First-principles data

TaGa2 [I4_1/amd], (114) face by r²SCAN -> surface energy γ 1.25 J m⁻²
Sr2MgRuO6 [R-3] by r²SCAN -> density ρ 5.44 g cm⁻³
MoWOF8 [Cm] by rVV10 (remark: doubtful: the cells may be in different spin or electronic states, so their differences needn't come from the stated change) -> ΔH_f -2.58 eV per atom
Lu2Si2O7 [C2/m] by r²SCAN -> percentage of the positive CTE contribution offset by negative-Grüneisen modes at 300 K (r2SCAN) 34 %, fully quasi-harmonic mean linear thermal expansivity at T = 300 K computed with r2SCAN 2.0 10⁻⁶/K; vs experiment: linear thermal expansion coefficient = 5.4 10⁻⁶/K (polycrystal, 295 to 1523 K, dilatometry up to 1250 °C)
Sr2MgZn2 [C2/c] by r²SCAN -> strontium 4d density of states at the Fermi energy per eV per strontium atom 1.06, zinc 3d density of states at the Fermi energy per eV per zinc atom 0.005
Bi2MgO4 [C2/m], temp. 300 K by r²SCAN -> lattice contribution to the thermal conductivity parallel to a 2.9 W m⁻¹ K⁻¹, b-direction phonon thermal conductivity k_ph 6.1 W m⁻¹ K⁻¹, phonon thermal conductivity parallel to c 2.8 W m⁻¹ K⁻¹
SnZr in contact with a-Al2O3 by r²SCAN (remark: a learned potential made the glass; this method failed a lab check: effective work function on HfO₂) -> effective work function 4.04 eV
SrSi2O5 [Cmce], positive charge carriers (holes) by HSE06 with spin–orbit coupling -> Seebeck coefficient at 900 K and a carrier concentration of 1e+18 cm⁻³ 767 μV/K, Seebeck coefficient at 900 K and a carrier concentration of 1e+19 cm⁻³ 569 μV/K, Seebeck coefficient at 900 K and a carrier concentration of 1e+20 cm⁻³ 371 μV/K, Seebeck coefficient at 900 K and a carrier concentration of 1e+21 cm⁻³ 181 μV/K
CdZn3W4O16 [P2], on the lattice of MgZn3W4O16 by r²SCAN -> lowest q = 0 optical phonon frequency ν_opt (minus sign if imaginary) 70.68 cm⁻¹, direction-averaged optical dielectric constant 4.891, n_∞ (orientational average) 2.212
NaAg4F7 [P1] by r²SCAN -> V_zz(Na) -0.63 ×10²¹ V/m², quadrupole asymmetry parameter for sodium 0.50, Na quadrupolar coupling constant C_Q (absolute value) 1.58 MHz, highest Na NQR frequency 0.822 MHz
CaYCuZn [P4mm] by r²SCAN -> V_zz(Ca) -1.09 ×10²¹ V/m², quadrupole asymmetry parameter for calcium 0.00, Ca quadrupolar coupling constant C_Q (absolute value) 1.08 MHz, highest Ca NQR frequency 0.231 MHz, V_zz(Y) 2.21 ×10²¹ V/m², quadrupole asymmetry parameter for yttrium 0.00
a-Sr20Ti20O60, C_O center, site average by HSE (remark: this method failed its lab check; a learned potential made the glass) -> double acceptor level (-/2-) above E_v 3.31 eV, double acceptor level (-/2-) below E_c 1.50 eV, transition level (+/-) above E_v 3.48 eV, transition level (+/-) below E_c 1.33 eV, transition level (0/2-) above E_v 3.48 eV, transition level (0/2-) below E_c 1.32 eV
SmBi [Fm-3m] by r2SCAN+rVV10 -> imaginary part of the interband dielectric function at 0.5 eV 4.6, imaginary part of the interband dielectric function at 0.75 eV 7.6, imaginary part of the interband dielectric function at 1 eV 17, imaginary part of the interband dielectric function at 1.25 eV 15, imaginary part of the interband dielectric function at 1.5 eV 13, imaginary part of the interband dielectric function at 2 eV 12
Sc5Cu2Te [I4/mcm] by r²SCAN -> CIE L* 76, a* (CIELAB colour) -2, b* (CIELAB color) 13, chroma in the CIE L*a*b* colour space 13
CsBC [P-6m2] by r²SCAN -> density of states within about 0.2 eV of the Fermi energy 0.064 states/eV per atom, Hill-averaged shear modulus G_H 76.42 GPa, aggregate Young's modulus Y (VRH) 185.6 GPa, elastic stiffness coefficient c11 319.2 GPa, elastic stiffness coefficient c12 101.9 GPa, elastic stiffness coefficient c13 -3.72 GPa
La7Br12Cl [R-3] by r2SCAN+rVV10 -> first-order pressure coefficient of the electronic gap -21.3 meV/GPa, computed V(dE_g/dV) 0.60 eV, computed hydrostatic deformation potential of the lowest direct gap (dE/d ln V) 0.12 eV, bulk modulus −V(∂P/∂V) 27.9 GPa